{"formula": "Y2ReRu2 intermetallic", "sg": "Immm", "xc": "PBEsol+DMFT", "Sommerfeld constant [mJ/(mol K²)]": 6.800}
{"formula": "NiSi", "sg": "P4/nmm", "xc": "PBEsol+DMFT", "Sommerfeld constant [mJ/(mol K²)]": 1.432, "lab value": "NiSi (Pnma): Sommerfeld coefficient 1.73 mJ/(mol K²)"}
{"formula": "SnCrAsO6", "sg": "P42nm", "xc": "r2SCAN+U", "vibrational entropy at 50 K [J/(mol K)]": 3.6, "vibrational entropy at 100 K [J/(mol K)]": 22.5, "vibrational entropy at 200 K [J/(mol K)]": 77.4, "vibrational entropy at 298 K [J/(mol K)]": 132.3, "vibrational entropy at 600 K [J/(mol K)]": 260.1, "vibrational entropy at 1000 K [J/(mol K)]": 367.2}
{"formula": "silver magnesium selenide (AgMg5Se6)", "sg": "C2/m", "xc": "r²SCAN", "E above hull [meV atom⁻¹]": 67, "cohesive energy per atom [eV atom⁻¹]": 3.39, "Fermi-level density of states [per eV per atom]": 0.44, "γ_bare [mJ/(mol K²)]": 12.5, "crystal density [g/cm^3]": 4.69}
{"formula": "Ti3Nb2Pt intermetallic", "sg": "Cmmm", "xc": "r²SCAN", "E above hull [meV atom⁻¹]": 94, "cohesive energy per atom [eV atom⁻¹]": 5.80, "Fermi-level density of states [per eV per atom]": 1.06, "γ_bare [mJ/(mol K²)]": 14.94, "crystal density [g/cm^3]": 8.81, "energy of formation including the spin-orbit interaction [eV atom⁻¹]": -0.369}
{"formula": "cobalt platinum selenide (CoPtSe4)", "sg": "P2/m", "xc": "PBEsol+DMFT", "Sommerfeld constant [mJ/(mol K²)]": 4.326}
{"formula": "Ti6C3SO", "sg": "C2", "xc": "PBEsol+DMFT", "Sommerfeld constant [mJ/(mol K²)]": 12.40}
{"formula": "tantalum iron phosphide (Ta4FeP)", "sg": "P4/mcc", "xc": "r²SCAN", "heat capacity at 50 K and constant volume [J/(mol K)]": 43.2, "heat capacity at 100 K and constant volume [J/(mol K)]": 93.6, "heat capacity at 200 K and constant volume [J/(mol K)]": 129.6, "heat capacity at 298 K and constant volume [J/(mol K)]": 139.8, "heat capacity at 600 K and constant volume [J/(mol K)]": 147.0, "heat capacity at 1000 K and constant volume [J/(mol K)]": 148.8}
{"formula": "Ru3PtNi2 intermetallic", "sg": "Pmma", "xc": "PBEsol+DMFT", "Sommerfeld constant [mJ/(mol K²)]": 26.940}
{"formula": "Ag5Hg2In5S12O48", "sg": "P2/m", "xc": "a learned potential, harmonic, at constant volume, without any electrons' part, on a structure that the potential relaxed and DFT didn't", "harmonic heat capacity at 298 K by a learned potential [J/(mol K)]": 1181}
{"formula": "tantalum niobium chromium carbide (Ta3Nb2CrC6)", "sg": "P3m1", "case": "-3% uniaxial strain parallel to [1-100]", "xc": "PBEsol+DMFT", "Sommerfeld constant [mJ/(mol K²)]": 35.51}
{"formula": "strontium nickel gold phosphide (Sr2NiAuP2)", "sg": "P-6m2", "xc": "r²SCAN", "E above hull [meV atom⁻¹]": 68, "cohesive energy per atom [eV atom⁻¹]": 4.03, "Fermi-level density of states [per eV per atom]": 0.28, "γ_bare [mJ/(mol K²)]": 3.96, "crystal density [g/cm^3]": 6.30, "energy of formation including the spin-orbit interaction [eV atom⁻¹]": -0.969}
{"formula": "Cu5Zn4", "sg": "I4/mmm", "xc": "r²SCAN", "E above hull [meV atom⁻¹]": 19, "cohesive energy per atom [eV atom⁻¹]": 2.90, "Fermi-level density of states [per eV per atom]": 0.26, "γ_bare [mJ/(mol K²)]": 5.58, "crystal density [g/cm^3]": 8.66}
{"formula": "scandium titanium nitride (ScTi2N3)", "sg": "P-3m1", "case": "element: Ti", "xc": "a learned potential, harmonic, at constant volume, without any electrons' part, on a structure that the potential relaxed and DFT didn't", "harmonic heat capacity at 298 K by a learned potential [J/(mol K)]": 106.8}
{"formula": "Co3Zn22 intermetallic", "sg": "C2/m", "xc": "r²SCAN", "E above hull [meV atom⁻¹]": 3, "cohesive energy per atom [eV atom⁻¹]": 1.92, "Fermi-level density of states [per eV per atom]": 0.35, "γ_bare [mJ/(mol K²)]": 20.5, "crystal density [g/cm^3]": 7.88}
{"formula": "Ti4GaAlN2", "sg": "P-6m2", "xc": "PBEsol+DMFT", "Sommerfeld constant [mJ/(mol K²)]": 9.928}
{"formula": "AlGa2PAs2", "sg": "Cm", "xc": "PET-OMAD-S (machine-learned potential)", "lowest optical-branch frequency at the BZ center (negative for an imaginary mode) [1/cm]": 76.12, "mean coefficient of linear thermal expansion at room temperature [×10⁻⁶ K⁻¹]": 4.238, "Grüneisen parameter at room temperature": 0.521, "Cp(300 K) [J/(mol K)]": 135.18, "entropy at 298.15 K [J/(mol K)]": 181.26}
{"formula": "Sr5(PO4)3Cl", "sg": "P63/m", "xc": "r²SCAN", "heat capacity at 50 K and constant volume [J/(mol K)]": 88, "heat capacity at 100 K and constant volume [J/(mol K)]": 204, "heat capacity at 200 K and constant volume [J/(mol K)]": 315, "heat capacity at 298 K and constant volume [J/(mol K)]": 378, "heat capacity at 600 K and constant volume [J/(mol K)]": 468, "heat capacity at 1000 K and constant volume [J/(mol K)]": 500}
{"formula": "Zr2BSe", "sg": "R-3m", "xc": "r²SCAN", "E above hull [meV atom⁻¹]": 44, "cohesive energy per atom [eV atom⁻¹]": 6.23, "Fermi-level density of states [per eV per atom]": 0.32, "γ_bare [mJ/(mol K²)]": 3.04, "crystal density [g/cm^3]": 6.41}
{"formula": "nickel tantalum oxide (NiTaO4)", "sg": "F222", "case": "fixed FeTaO4 cell", "xc": "PBEsol+DMFT", "Sommerfeld constant [mJ/(mol K²)]": 24.816}
{"formula": "scandium niobium tin carbide (ScNbSnC)", "sg": "P-6m2", "xc": "r²SCAN", "E above hull [meV atom⁻¹]": 28, "cohesive energy per atom [eV atom⁻¹]": 6.00, "Fermi-level density of states [per eV per atom]": 0.47, "γ_bare [mJ/(mol K²)]": 4.40, "crystal density [g/cm^3]": 6.71, "energy of formation including the spin-orbit interaction [eV atom⁻¹]": -0.669}
{"formula": "yttrium copper antimonide (YCuSb)", "sg": "P-6m2", "xc": "r²SCAN", "E above hull [meV atom⁻¹]": 139, "cohesive energy per atom [eV atom⁻¹]": 4.31, "Fermi-level density of states [per eV per atom]": 0.49, "γ_bare [mJ/(mol K²)]": 3.45, "crystal density [g/cm^3]": 6.88, "energy of formation including the spin-orbit interaction [eV atom⁻¹]": -0.792}
{"formula": "AgTiVO5", "sg": "Pnma", "xc": "PET-MAD, harmonic, on a structure that the potential relaxed and DFT didn't", "edge ratio ν_high/ν_low of the lowest-lying vibrational band gap predicted by an ML potential (1 for a gapless spectrum)": 1.36, "vibrational zero-point energy calculated with a machine learning force field [meV atom⁻¹]": 64.0, "harmonic lattice entropy at 298 K from ML force field phonons [J/(mol K)]": 184.8}
{"formula": "SrCu2Sn2 intermetallic", "sg": "I4/mmm", "xc": "r²SCAN", "E above hull [meV atom⁻¹]": 25, "cohesive energy per atom [eV atom⁻¹]": 3.57, "Fermi-level density of states [per eV per atom]": 0.31, "γ_bare [mJ/(mol K²)]": 3.70, "crystal density [g/cm^3]": 6.69, "energy of formation including the spin-orbit interaction [eV atom⁻¹]": -0.349}
{"formula": "rock-salt CsBr", "xc": "PET-OMAD-S (machine-learned potential)", "mean coefficient of linear thermal expansion at room temperature [×10⁻⁶ K⁻¹]": 39.60, "Grüneisen parameter at room temperature": 1.610, "Cp(300 K) [J/(mol K)]": 52.38, "entropy at 298.15 K [J/(mol K)]": 117.90, "lab value": "CsBr (CsCl type, Pm-3m): Grüneisen parameter 2.008 (single crystal, 286 K, ultrasonic pulse); CsBr (Pm-3m): linear thermal expansion coefficient 47 10⁻⁶/K (300 K), heat capacity 52.2 J/(mol K) (298.15 K), standard entropy 113.05 J/(mol K) (298 K)"}
{"formula": "Bi2MnTiO6", "sg": "R3", "xc": "r2SCAN+U", "vibrational entropy at 50 K [J/(mol K)]": 27, "vibrational entropy at 100 K [J/(mol K)]": 75, "vibrational entropy at 200 K [J/(mol K)]": 168, "vibrational entropy at 298 K [J/(mol K)]": 243, "vibrational entropy at 600 K [J/(mol K)]": 400, "vibrational entropy at 1000 K [J/(mol K)]": 523}
{"formula": "hafnium nickel silicide (HfNi2Si2)", "sg": "I4/mmm", "case": "-1% uniaxial strain parallel to [110]", "xc": "PBEsol+DMFT", "Sommerfeld constant [mJ/(mol K²)]": 5.705}
{"formula": "Zr3O", "sg": "R32", "xc": "r2SCAN, quasi-harmonic to first order, at constant pressure, with the electrons' part, if any", "constant-pressure heat capacity Cp at room temperature computed with the r2SCAN functional [J/(mol K)]": 91.2}
{"formula": "Y4PdAu2Zn intermetallic", "sg": "R-3m", "case": "+1% uniaxial strain parallel to [11-20]", "xc": "PBEsol+DMFT", "Sommerfeld constant [mJ/(mol K²)]": 9.664}
{"formula": "MnNi6Al intermetallic", "sg": "P4/mmm", "xc": "r²SCAN", "E above hull [meV atom⁻¹]": 11, "cohesive energy per atom [eV atom⁻¹]": 4.65, "Fermi-level density of states [per eV per atom]": 0.53, "γ_bare [mJ/(mol K²)]": 10.00, "crystal density [g/cm^3]": 8.14}
{"formula": "titanium telluride (Ti3Te2)", "sg": "I4/mmm", "xc": "PBEsol+DMFT", "Sommerfeld constant [mJ/(mol K²)]": 11.255}
{"formula": "barium strontium sulfide (BaSr2S3)", "sg": "P-3m1", "xc": "PBEsol", "lowest optical-branch frequency at the BZ center (negative for an imaginary mode) [1/cm]": 74.94, "mean coefficient of linear thermal expansion at room temperature [×10⁻⁶ K⁻¹]": 13.05, "in-plane (⊥ c) coefficient of linear thermal expansion at room temperature [×10⁻⁶ K⁻¹]": 13.08, "c-axis coefficient of thermal expansion (CTE) at room temperature [×10⁻⁶ K⁻¹]": 12.99, "Grüneisen parameter at room temperature": 1.419, "Cp(300 K) [J/(mol K)]": 145.08}